LiMnNp2O8 [Cmmm] | r2SCAN+U | electric field gradient V_zz at Li -0.186 ×10²¹ V/m² | Li-site field-gradient asymmetry parameter 0.40 | magnitude of C_Q(Li) 0.180 MHz | highest Li NQR frequency 0.092 MHz | electric field gradient V_zz at Mn 0.87 ×10²¹ V/m² | Mn-site field-gradient asymmetry parameter 0.29
monoclinic Bi2MgSnO6 [P2_1/c, #14] | HSE06 | calculated smallest direct gap 4.19 eV
CsNpZrTe5 [Pmma] | r2SCAN+rVV10 | d_NN(Zr–Te) 2.89 Å | d_NN(Np–Te) 3.17 Å | nearest-neighbour spacing d(Te–Te) 3.17 Å | d_NN(Cs–Te) 3.91 Å
orthorhombic Ba2SrBi2 [Cmc2_1, #36] | r2SCAN and r2SCAN+rVV10 | low-frequency dielectric constant 16.8
Ag2F5 [P-1] | r2SCAN | total magnetic moment per atom 0.00 μ_B/atom
orthorhombic BaCaMgSbAs [Cmc2_1, #36] | r2SCAN + SOC | r2SCAN gap with SOC 0.82 eV
rock-salt InN [Fm-3m], -1.6% biaxial strain in the (110) plane | SOGGA (remark: without LO-TO splitting) | highest Γ-point phonon frequency 343 cm^-1 [measured: InN (F-43m): highest zone-centre phonon 457 cm⁻¹ (film, Raman scattering)]
olivine MgNiSiO4, 600 K | r2SCAN+U | median phonon group velocity (heat-carrying modes, κ_max direction) 3.2 km s⁻¹ | κ-weighted median phonon lifetime for transport along the most conductive direction 3.7 ps
monoclinic Na3Pu2Cl8 [C2/m, #12] | r2SCAN+rVV10 | hull distance 98 meV/atom | atomization energy per atom 3.90 eV/atom | density 3.92 g/cc | ΔE_f with SOC -2.223 eV/atom
orthorhombic Rb2CuTaTe2Se2 [Fdd2, #43] | r2SCAN+rVV10 | formation energy -0.92 eV/atom
orthorhombic HfZn2Ga2 [Cmcm, #63] | r2SCAN | volume per atom 16.0 A^3/atom
triclinic ZnInGaTe2Se2 [P1, #1] | r2SCAN+rVV10 shifted to the HSE06 gap | refractive index n (λ → ∞) 2.78 | optical dielectric constant 7.72 | index of refraction at 589 nm 3.20 | double refraction at long wavelengths 0.065 | double refraction for 589 nm light 0.186 | direct absorption onset at α = 1 μm⁻¹ 2.03 eV